DFT results

Ba2GeS4 in Ama2, orthorhombic; HSE06 hybrid DFT; computed smallest direct band-gap energy Eg,dir 3.89 eV; computed band-gap energy (incl. SOC) 3.66 eV
amorphous (In2O3)0.583(Ga2O3)0.269(SnO2)0.148; r2SCAN+rVV10 (remark: a learned potential made the glass); material density 6.44 g cm⁻³
scheelite-type SrMoO4 in I41/a, +1.5% biaxial strain in the (001) plane; DFT (PBEsol); cell volume per atom 14.6 Å^3/atom; vs experiment: unstrained SrMoO4 (I41/a): volume 14.59 Å³/atom (diffraction)
CH4O7P2Pu in P-1, triclinic; r2SCAN+rVV10; effective mass of holes at 11° to the c-axis 9.2 m0; hole eff. mass (37° from bc-plane normal) 18 m0
MgPt2In4 intermetallic in R-3m, rhombohedral; r2SCAN meta-GGA; occupation n_5d per Pt atom 9.1; barycentre of the filled part of the Pt 5d band referenced to the Fermi energy -3.52 eV; occupation n_5s per In atom 1.2; barycentre of the filled part of the In 5s band referenced to the Fermi energy -5.60 eV; occupation n_5p per In atom 2.0; barycentre of the filled part of the In 5p band referenced to the Fermi energy -3.25 eV
BaDyFe4O7 in P1; r2SCAN+U shifted to the HSE06 gap; 589 nm refractive index for polarization 31° off the c-axis 2.14; real part of the refractive index at 589 nm with the electric field 50° off the b axis 2.15; a-axis refractive index at 589 nm 2.50
yttrium copper oxide (Y2CuO4) in Cmce, orthorhombic, (111)-oriented surface, terminated by a half layer of O, with 2 Y beneath; r2SCAN meta-GGA; local magnetic moment of the topmost Cu atoms 0.48 μB
lanthanum platinum germanide (LaPt3Ge) in Cmcm, orthorhombic; r2SCAN meta-GGA; Im ε_inter at ħω = 3 eV 15; Im ε_inter at ħω = 5 eV 7.4
ScMgSn3 intermetallic in Pbcm, orthorhombic; r2SCAN meta-GGA; magnitude of the Mg quadrupole coupling constant 3.78 MHz; highest-frequency Mg NQR line 1.13 MHz
IrPSe in Pca21, at 300 K; r2SCAN meta-GGA; lattice thermal conductivity 32 W/m-K; lattice contribution to thermal conductivity in the isotopically pure limit 33 W/m-K; lattice thermal conductivity κL for 100 nm grains 14 W/m-K; lattice thermal diffusivity 15 mm²/s; constant-volume heat capacity 2.18 MJ/(m³ K); heat-capacity-weighted anharmonic phonon linewidth as a percentage of frequency 0.20
BaRh2Ge4S6 in Pbca, orthorhombic, H in an interstitial position (H_i), growth conditions most conducive to defect formation; r2SCAN with HSE06 band edges (remark: further charges may be stable); formation energy with the Fermi level at midgap 1.34 eV
CsEuBrCl2 in P4/mbm, tetragonal; r2SCAN+rVV10; basal-plane hole effective mass 12 m0; c-axis hole mass mh,c 50 m0
Cu4Se5S in Pmmn, orthorhombic; r2SCAN meta-GGA; bulk modulus K 72 GPa
LiHSO4 in P21/c, monoclinic, p-type conduction; HSE06 + SOC (remark: The holes are so heavy that they may hop rather than move in bands, which the calculation assumes); max. power factor/τ (T = 300 K) 12 ×10¹⁰ W/(m K² s); max. power factor/τ (T = 600 K) 13 ×10¹⁰ W/(m K² s); max. power factor/τ (T = 900 K) 12 ×10¹⁰ W/(m K² s)
CdSnMg2Te4 in I-4; DFT (PBEsol) (remark: without LO-TO splitting); highest Γ-point phonon frequency 248 cm⁻¹
barium copper silver arsenide (Ba2CuAgAs2) in P-6m2, hexagonal; r2SCAN+rVV10; bulk modulus K 56 GPa
strontium palladium phosphide (SrPd8P2) in C2/m, monoclinic; r2SCAN meta-GGA; mean net atomic charge of Sr from Bader analysis 1.43 e; mean net atomic charge of Pd from Bader analysis -0.18 e; mean net atomic charge of P from Bader analysis -0.01 e
B in place of Si at the interface of IrSi(001) on Si(111), 1.3×10¹⁴ per cm²; r2SCAN meta-GGA (remark: another sort of site lies lower; the contact is strongly strained; an idealized interface; this method failed its lab check); energy of an interstitial in bulk IrSi relative to the main interface site -0.17 eV; energy change on moving the impurity from the main interface site to the Si site in the bulk of IrSi 1.51 eV
NiSb2(010)/Mg3Nb6O11(11-20) stack; r2SCAN+rVV10; closest atomic contact across the interface 2.64 Å; potential step due to the interface dipole 1.49 eV
Co3Ga4 intermetallic in Im-3m, cubic; r2SCAN meta-GGA; solar absorptance of a flat surface 45 %; visible light transmission (VLT) at 10 nm film thickness 37 %; localized surface plasmon resonance quality factor −ε1/ε2 at 555 nm 0.17; optical reflectivity at a wavelength of 555 nm 49 %
Ni5PTe2 in I4/mmm, tetragonal; PBEsol+DMFT; computed bandgap energy 0.00 eV
HfMoAs in P-62m; DFT (PBEsol); bulk modulus K 201 GPa
magnesium gallium aluminum telluride (MgGaAlTe4) in I-4, tetragonal; r2SCAN+rVV10 shifted to the HSE06 gap; n(E ⊥ c) at 589 nm 2.96; index of refraction for c-polarized light (589 nm) 3.02
RbVO2(HPO4) in Pbca, orthorhombic; HSE06 hybrid DFT; computed bandgap energy 3.85 eV